Computed values

| Compound | Symmetry | System | Theory | Remark | Result | experiment |
|---|---|---|---|---|---|---|
| PdRu₂O₆ | P321 | - | r2SCAN | - | formation enthalpy -0.9 eV/atom | - |
| AgPdO₂ | P2/m | mobile electrons | HSE06 with spin–orbit coupling | - | maximum S²σ/τ at 300 K 12 ×10¹⁰ W/(m K² s); maximum S²σ/τ at 600 K 28 ×10¹⁰ W/(m K² s); maximum S²σ/τ at 900 K 48 ×10¹⁰ W/(m K² s) | - |
| CrCl₂ | Pnnm | - | revPBE+D3 | D3 may have made this false | unit-cell parameter a 5.726 Å; lattice constant b 6.408 Å; unit-cell parameter c 3.403 Å | a = 5.974, b = 6.624, c = 3.488 Å (diffraction, on the paper's own axes) |
| spinel Co₃S₄ | - | - | GW (G₀W₀@r2SCAN) | - | quasiparticle renormalization factor Z at the VBM 0.66; spectral weight of the quasiparticle peak at the CBM 0.67 | - |
| NiB | I4₁/amd | - | PBEsol | without LO-TO splitting | highest optical phonon frequency at Γ 786 1/cm | - |
| Nb2C | Pnma | - | vdW-DF3-opt2 | - | volume 14 Å³/atom | - |
| KLiCd₃O₄ | Cm | - | r2SCAN | - | n(K 3p) per atom summed over filled states 5.9; barycentre of the filled part of the K 3p band referenced to the valence band edge E_v -12.35 eV; n(Cd 4d) per atom summed over filled states 9.9; barycentre of the filled part of the Cd 4d band referenced to the valence band edge E_v -6.59 eV; n(O 2p) per atom summed over filled states 5.3; barycentre of the filled part of the O 2p band referenced to the valence band edge E_v -1.57 eV | - |
| SrAl2TeO6 | C2/c | at 600 K | r2SCAN | - | κ_lat (a axis) 2.8 W m⁻¹ K⁻¹; lattice thermal conductivity κ_l in the b direction 2.5 W m⁻¹ K⁻¹; lattice part of the thermal conductivity along c 3.3 W m⁻¹ K⁻¹ | - |
| monolayer MoSTe stacked on monolayer WSi₂N₄ | - | - | r2SCAN+rVV10 with HSE06 band edges | this method failed a lab check: barrier for holes | valence band lineup (bottom layer measured from the top layer) -0.992 eV | - |
| (0001) TlSmTe₂ surface | R-3m | - | band alignment in G0W0 (on r2SCAN's bands) | 4f levels left out | IP (G0W0, most stable surface) 4.19 eV; surface G0W0 electron affinity 2.76 eV | - |
| IrZnBi | I4/mmm | - | r2SCAN | - | principal component of the electric field gradient at the zinc site 11.3 ×10²¹ V/m²; EFG asymmetry (Zn) 0.88; absolute value of the nuclear quadrupole coupling constant of zinc 33.2 MHz; highest-frequency Zn NQR line 8.97 MHz; principal component of the electric field gradient at the bismuth site -11.3 ×10²¹ V/m²; EFG asymmetry (Bi) 0.00 | - |
| ordered GaP₀.₆As₀.₄ | Imm2 | - | MVS | doubtful | electron effective mass 0.33 mₑ | - |
| Si | - | - | revPBE+D3 | D3 may have made this false | unit-cell parameter a 5.394 Å | a = 5.431 Å (cubic (FCC lattice)) |
| TiMo₅ | Cmmm | - | HSEsol+SOC | - | calculated electronic band gap 0.0 eV | - |
| pabstite (BaSnSi₃O₉) | - | - | r2SCAN | - | volume 14 Å³/atom | volume = 13.77 Å³/atom (diffraction) |
| thortveitite-type In₂Ge₂O₇ | - | mobile electrons | r2SCAN with spin–orbit coupling | - | Seebeck coefficient at 600 K and a carrier concentration of 1e+18 cm⁻³ -415 uV/K; Seebeck coefficient at 600 K and a carrier concentration of 1e+19 cm⁻³ -224 uV/K; Seebeck coefficient at 600 K and a carrier concentration of 1e+20 cm⁻³ -76 uV/K | - |
| ordered CaIrGe₀.₅Si₀.₅ | P4mm | - | r2SCAN | - | Drude plasma frequency 3.65 eV; v_F,rms 4.57 ×10⁵ m/s; figure of merit ρ_0λ 17.5 ×10⁻¹⁶ Ω m²; minimum plasma frequency 3.48 eV; largest principal plasma frequency 3.74 eV; product of bulk resistivity and mean free path (ρ_0λ) along the optimal axis 16.6 ×10⁻¹⁶ Ω m² | - |
| FePt₄CuGa₂ | P4/mmm | - | r2SCAN with spin–orbit coupling | - | m_L(Pt) with spins along the c direction 0.020 μ_B | - |
| K₂NaPO₄ | I-4 | - | HSE06 | - | calculated electronic band gap 5.9 eV | - |
| Ba3TiTa2O9 | P-1 | - | r2SCAN+U | - | n(Ba 5p) per atom summed over filled states 5.9; centroid of the occupied Ba 5p PDOS (E_F = 0) -13.84 eV; n(Ti 3d) per atom summed over filled states 2.4; centroid of the occupied Ti 3d PDOS (E_F = 0) -2.38 eV; n(Ta 5d) per atom summed over filled states 2.4; centroid of the occupied Ta 5d PDOS (E_F = 0) -6.64 eV | - |
| Ni₃TiS₄ | P-43m | - | r2SCAN | - | principal component of the electric field gradient at the nickel site -7.93 ×10²¹ V/m²; EFG asymmetry (Ni) 0.32; absolute value of the nuclear quadrupole coupling constant of nickel 31.1 MHz; highest-frequency Ni NQR line 15.8 MHz; principal component of the electric field gradient at the titanium site -0.45 ×10²¹ V/m²; EFG asymmetry (Ti) 0.51 | - |
| AgZn₂InS₄ | I-42m | mobile electrons | r2SCAN with spin–orbit coupling | - | Seebeck coefficient at 900 K and a carrier concentration of 1e+18 cm⁻³ -420 uV/K; Seebeck coefficient at 900 K and a carrier concentration of 1e+19 cm⁻³ -229 uV/K; Seebeck coefficient at 900 K and a carrier concentration of 1e+20 cm⁻³ -85 uV/K | - |
| a-Sc–O (40 at.% Sc and 60 at.% O) | - | interstitial carbon (Cᵢ), averaged over sites, E_F = E_VBM, μ_C = E(graphite) per atom | r2SCAN | the same calculation in HSE06 failed its lab check; a learned potential made the glass | ΔH_f of the defect, charge state +4 -5.20 eV; ΔH_f of the defect, charge state +3 -2.38 eV; ΔH_f of the defect, charge state +2 -1.00 eV; ΔH_f of the defect, charge state +1 1.83 eV; ΔH_f of the defect, charge state 0 4.44 eV; ΔH_f of the defect, charge state -1 7.09 eV | - |
| Cs₃K₂VF₉ | C2/m | - | HSE06 | - | calculated minimum direct band gap 3.40 eV | - |